* CaNb2O6 (C2/m, #12): PET-OMAD-S (machine-learned potential) atomic volume 13.7 Å³ per atom; vs measured: CaNb2O6 (Pbcn): volume = 12.41 Å³/atom (diffraction)
* AlSiCN (R3m, #160): HSE06 atomic volume 10.4 Å³ per atom
* CsTaVS5 (P-1, #2): r2SCAN+rVV10 atomic volume 25.7 Å³ per atom
* Sr4Ca2SnGeS8 (C2/m, #12): PET-OMat-S (machine-learned potential) atomic volume 25.6 Å³ per atom
* HgTa4O11 (Ima2, #46): HSEsol atomic volume 12.2 Å³ per atom
* Mg2CdHgZnS5 (Cm, #8): r2SCAN atomic volume 23.1 Å³ per atom
* CuIn4 (P4/mmm, #123): r2SCAN atomic volume 23.9 Å³ per atom
* Na(O2)4 (R-3m, #166): r2SCAN atomic volume 15.0 Å³ per atom
* C9H18Cu2N7 (P-1, #2): r2SCAN+rVV10 atomic volume 9.1 Å³ per atom
* VCoNi2 (P4/mmm): r2SCAN atomic volume 10.7 Å³ per atom
* Cu2ZrAs2 (P-3m1): HSE12 atomic volume 17.2 Å³ per atom
* ScO2 (C2/m, #12): r2SCANh atomic volume 10.5 Å³ per atom